Computed values

Task: estimate the r2SCAN meta-GGA result for CNNaO (R3m).
Answer: formation energy -1.05 eV per atom
In the lab, it shows a formation enthalpy of -405 kJ/mol (298.15 K, critically evaluated thermochemical data).

Task: estimate the r2SCAN meta-GGA result for FeNi3Zr2 (R-3m).
Answer: bulk modulus 158 GPa

Q: What does r2SCAN+rVV10 give for C19H14FeNO3Re (P-1)?
A: The calculated least direct gap is 1.97 eV and the calculated band gap with spin-orbit coupling is 1.94 eV.

Q: What does HSE06 hybrid DFT give for sulfur substituting for oxygen (SO) in HLiO3PTl (C2) (direct coordinates 0.15 0.56 0.59, Wyckoff symbol 4c)?
A: The transition level above valence band (+1/0) is 0.87 eV and the transition level below conduction band (+1/0) is 4.27 eV.

Q: What does r2SCAN meta-GGA give for a (0001)-oriented surface of Cu7Ni4Zn (P63)?
A: The surface energy is 1.58 J/m².

Q: What does DFT (PBEsol) give for Cd3MgS2SeTe (Amm2) (remark: doubtful: two programs disagree under PBEsol)?
A: The mean electronic relative permittivity is 7.158 and the long-wavelength refractive index (mean over directions) is 2.675.

Q: What does HSE06 hybrid DFT give for sulfur substituting for oxygen (SO) in O0.625Al0.25Hf0.125 glass (avg. over sites) (remark: this method failed its lab check; a learned potential made the glass)?
A: The effective correlation energy U (charge +1) is -0.98 eV.

Task: estimate the HSE06 hybrid DFT result for Sc2(SeO3)3 (P63/m).
Answer: calculated least direct gap 5.83 eV and calculated band gap with spin-orbit coupling 5.71 eV

Q: What does r2SCAN+D4 give for a neutral antimony antisite on the indium site (SbIn) (site 7 of 8) in AsIn4P2Sb (Pm) (32-atom simulation cell) (remark: doubtful)?
A: The net spin moment of the cell is 0.111 μB and the largest spin moment on one atom is 0.021 μB.

Q: What does HSE06 hybrid DFT give for wurtzite MgTe (P63mc)?
A: The calculated least direct gap is 3.38 eV.
As measured, it has a band gap of 3.49 eV (β, wurtzite, direct).

Task: estimate the HSE06 hybrid DFT result for a (001)-oriented surface of NiSi2Y2 (C2/m) (film thickness 8.8 Å).
Answer: density of states within about 0.2 eV of the Fermi level 0.247 states/eV per atom

Q: What does r2SCAN meta-GGA give for Y2FeAl3 (P63/mmc)?
A: The quadrupole coupling size (Al) is 6.09 MHz and the highest NQR line (Al) is 1.72 MHz.

Task: estimate the HSE06 hybrid DFT result for a (001)-oriented surface of Ba5Hf4S13 (I4/mmm) (outermost layer S, subsurface Ba, from the bulk band edges).
Answer: surface ionization energy 4.60 eV

Task: estimate the r2SCAN meta-GGA result for AgAlO2 (R3m).
Answer: energy above hull 80 meV/atom, cohesive energy 5.14 eV/atom and density 6.46 g/cm³

Task: estimate the r2SCAN meta-GGA result for In2La2PdRh3 (P3m1).
Answer: permittivity at 633 nm (ε1) 0.35 and permittivity at 633 nm (ε2) 17

Task: estimate the r2SCAN meta-GGA result for half-Heusler RhSbZr.
Answer: elastic constant (C11) 237 GPa, elastic constant (C12) 104 GPa and elastic constant (C44) 71.1 GPa

Task: estimate the r2SCAN meta-GGA result for Na2Nb2SSe3 (P3m1).
Answer: mean electron effective mass 0.64 electron masses

Q: What does r2SCAN meta-GGA give for HfSiO4 (I41/amd)?
A: The shear modulus is 114 GPa and the Young's modulus is 296 GPa.
In the lab, it shows a Young's modulus of 297 GPa (powder, nanoindentation).

Task: estimate the r2SCAN meta-GGA result for CaGa2O12Se4 (P-1).
Answer: mean Bader charge (Ca) 1.70 e, mean Bader charge (Ga) 2.05 e, mean Bader charge (Se) 2.09 e and mean Bader charge (O) -1.18 e

Q: What does r2SCAN meta-GGA give for In3PdPtSc3 (P-6)?
A: The colour CIELAB (L*) is 79, the colour CIELAB (a*) is 1, the colour CIELAB (b*) is 8 and the colour CIELAB (C*) is 8.

Task: estimate the r2SCAN meta-GGA result for B2CrFe3 (Fmm2).
Answer: quadrupole coupling size (B) 1.06 MHz and highest NQR line (B) 0.547 MHz

Task: estimate the r2SCAN meta-GGA result for FeNb2Ta3 (Cmmm) (opposite spins on successive (010) layers).
Answer: volume 16.9 Å³ per atom

Task: estimate the HSE06 hybrid DFT result for the O 1s core level of NASICON CuO12P3Ti2.
Answer: binding energy from the valence band top 529.63 eV

Task: estimate the r2SCAN meta-GGA result for MgZrIrIn (F-43m).
Answer: vibrational free energy (50 K) 31 meV/atom, vibrational free energy (100 K) 27 meV/atom, vibrational free energy (200 K) 8 meV/atom, vibrational free energy (298 K) -22 meV/atom, vibrational free energy (600 K) -158 meV/atom and vibrational free energy (1000 K) -396 meV/atom